We ran r2SCAN+rVV10 with HSE06 band edges on the rhombohedral CsICl2 (01-12)/cubic AlAs (110) interface and found that its valence band step from AlAs to CsICl2 is -0.631 eV and its conduction band step from AlAs to CsICl2 is 0.595 eV. When Bi1 K1 La1 Rb1 Se4 [P2/m, #10] is calculated with DFT-PBEsol, the static relative permittivity is 24. When Ca2 F1 N2 [C2/c, #15] (at 600 K) is calculated with DFT (r2SCAN), the 50% thermal conductivity accumulation frequency is 88 cm⁻¹ and the 90% thermal conductivity accumulation frequency is 211 cm⁻¹. We ran DFT (r2SCAN) on C15 YRh2 and found that its E_form is -0.8 eV per atom. As measured, it has a formation enthalpy of -196 kJ/mol (by direct-synthesis calorimetry).